Task: estimate the r²SCAN+rVV10 result for Pm-3m Cu3Au(100) on P4/nmm WO3(001) (remark: this method failed a lab check: work of separation).
Answer: W_sep 1.13 J/m²

Q: What does r²SCAN with HSE06 band edges give for a vacancy on the S sublattice (V_S) in HP3-silicon(IV) sulfide?
A: The number of unpaired spins in charge state +2 is 0.00, the number of unpaired spins in charge state 0 is 0.00, the number of unpaired spins in charge state -1 is 1 and the number of unpaired spins in charge state -2 is 0.00.

Task: estimate the HSE06+BSE result for tetragonal zinc carbodiimide (ZnCN₂) [#122].
Answer: binding energy of the lowest zero-momentum exciton 0.796 eV, E_X (lowest bright state) 4.470 eV and n_BSE(589 nm) 1.980

Task: estimate the G0W0 from r²SCAN (with r²SCAN's spin-orbit coupling added) result for triclinic AgSbF₈ [#2].
Answer: calculated minimum direct band gap (G0W0+SOC) 4.33 eV and calculated energy difference between the lowest direct and fundamental quasiparticle gaps (G₀W₀ including spin–orbit coupling) 0.00 eV

Task: estimate the r²SCAN+rVV10 result for triclinic C₂₄H₂₄O₂S₆ [#2].
Answer: elastic stiffness C24 -3.6 GPa, elastic stiffness C25 -2.1 GPa, elastic stiffness C26 0.1 GPa, elastic stiffness C34 -1.3 GPa, elastic stiffness C35 -2.9 GPa and elastic stiffness C36 2.3 GPa

Task: estimate the r2SCAN result for a (112)-oriented orthorhombic Th₃Si₄ surface [#71].
Answer: work function φ 3.5 eV

Task: estimate the HSE06 result for the Ta–vacancy complex (Ta_Hf–V_Hf) in hafnium zirconate (HfZrO₄) [#7] (ordered mixed crystal) (remark: the host may rearrange around Ta_Hf–v_Hf(+1); v_Hf(0) can rearrange into a lower defect; the host may rearrange around v_Hf(0); v_Hf can rearrange into a lower defect).
Answer: binding energy of the complex (positive if bound) for Ta_Hf¹⁺ + V_Hf⁰ -> (Ta_Hf–V_Hf)¹⁺ 0.33 eV

Q: What does PBEsol give for tetragonal MoPdNi₂Ge₂ [#99]?
A: The DOS within ~0.2 eV of E_F is 0.854 states/eV per atom.

Task: estimate the BEEF-vdW result for tetragonal BeMgZn₂Te₄ [#111].
Answer: polycrystalline longitudinal sound velocity 3.832 km s⁻¹, shear sound speed (polycrystalline) 2.101 km s⁻¹ and θ_D^el 226.0 K

Task: estimate the r2SCAN result for MgPt(BO3)2 [R-3] (at 600 K).
Answer: median phonon MFP for thermal transport 38 nm, median v_g (heat carriers) 3.6 km s⁻¹ and median τ_ph (heat carriers) 9.6 ps

Task: estimate the r²SCAN+rVV10 result for P63/mmc Mg(0001) on Fm-3m K2Te(111) (remark: this method failed a lab check: work of separation).
Answer: W_sep 0.237 J/m²

Task: estimate the PBEsol result for cubic lanthanum dihydride.
Answer: DOS within ~0.4 eV of E_F 0.311 states/eV per atom, directionally averaged bare plasma frequency 3.927 eV and directionally averaged resistivity–mean free path product 16.88 10⁻¹⁶ Ω m²
Measurements on LaH2 (Fm-3m) find a plasma energy of 3.88 eV (film, ellipsometry).

Q: What does HSE06 give for BaLaS2F [P4/nmm] (+0.5% biaxial strain in the (100) plane) (remark: without LO-TO splitting)?
A: The ω_max(Γ) is 373 cm^-1.

Q: What does r²SCAN+SOC give for BiInSe3 [R3m] (remark: The undoped crystal's own electrons and holes change the coefficient by 10 μV/K or more up to 10¹⁸ per cm³ at 600 K and up to 10¹⁹ at 900 K, and the second set's often at heavier doping and lower temperature too. Those values hang on the gap, and on giving electrons and holes the same relaxation time. r2SCAN usually makes a gap too narrow. HSE06 gives these bands a gap of 0.64 eV)?
A: The intrinsic thermopower at 900 K is -42 uV/K.

Q: What does r²SCAN+rVV10 give for tetragonal BaSc₂Sb₂O [#123]?
A: The elastic stiffness C11 is 144 GPa, the elastic stiffness C12 is 50.5 GPa, the elastic stiffness C13 is 31.9 GPa, the elastic stiffness C33 is 67.4 GPa, the elastic stiffness C44 is 33.0 GPa and the elastic stiffness C66 is 64.9 GPa.

Q: What does r²SCAN+rVV10 give for triclinic C₁₅H₁₂N₂O₂ [#2]?
A: The d_NN(C–H) is 1.08 Å, the d_NN(C–O) is 1.21 Å, the d_NN(C–N) is 1.33 Å and the closest C–C contact distance is 1.38 Å.